AgBC4N4 (P-43m) / r²SCAN / field gradient Vzz (Ag) 0.00 ×10²¹ V/m² / field gradient Vzz (B) 0.00 ×10²¹ V/m² / field gradient Vzz (C) -4.57 ×10²¹ V/m² / field gradient's asymmetry (C) 0.00 / field gradient Vzz (N) -7.33 ×10²¹ V/m² / field gradient's asymmetry (N) 0.00
TiMo2B2 (P4/mbm) / r²SCAN / mean Bader basin volume (Ti) 8.8 Å³ / mean Bader basin volume (Mo) 14.1 Å³ / mean Bader basin volume (B) 9.6 Å³
CsBeMnS3 (Cmcm) / r²SCAN / electron mass (along a) 0.54 m_e / electron mass (along b) 16 m_e / electron mass (along c) 33 m_e
La2CuSbS5 (Ima2) / r²SCAN / volume 21.7 Å³/atom
V2PtN (Cmcm) / r²SCAN / nearest neighbours (V–N) 1.97 Å / nearest neighbours (V–Pt) 2.60 Å
P6/mmm MgB2(10-11) on Fm-3m MgO(100) / r2SCAN+rVV10 (remark: this method failed a lab check: work of separation) / work of separation 0.770 J/m²
Pb3ZrF10 (Cmcm) / r²SCAN / electrons per atom (filled shells, Pb 6s) 1.9 / band centre from the valence band top (filled shells, Pb 6s) -4.17 eV / electrons per atom (filled shells, Pb 6p) 0.6 / band centre from the valence band top (filled shells, Pb 6p) -3.22 eV / electrons per atom (filled shells, Zr 4d) 1.5 / band centre from the valence band top (filled shells, Zr 4d) -3.73 eV
GaAl2N3 (P3m1), at 4.5 GPa / HSE / calculated smallest direct gap 4.512 eV; vs lab value: GaAl2N3 (alloy, P63mc): band gap = 4.87 eV (film, optical transmittance and reflectance)
InGaSb2(112) [P-4m2] [zincblende (110)] on ZrO2(110) [Fm-3m] / r2SCAN+rVV10 / work of separation 0.82 J/m² / shortest distance across 2.05 Å / interface dipole 1.35 eV
ordered Hf2BiSb0.5As0.5 (P-3m1) / r²SCAN / nearest neighbours (Hf–As) 2.67 Å / nearest neighbours (Hf–Sb) 2.83 Å / nearest neighbours (Hf–Bi) 2.99 Å
CrNi9Ga2 (P4/mmm) / r²SCAN / electrons per atom (filled shells, Ga 4p) 2.5 / band centre from the Fermi level (filled shells, Ga 4p) -4.41 eV
Y2Cr3O12 (Fddd) / r²SCAN / electronic permittivity 3.74 / ionic permittivity 5.92 / refractive index 1.93 / birefringence 0.109 / reflectance below the gap 0.101 / electronic polarisability 26.9 Å³ per formula unit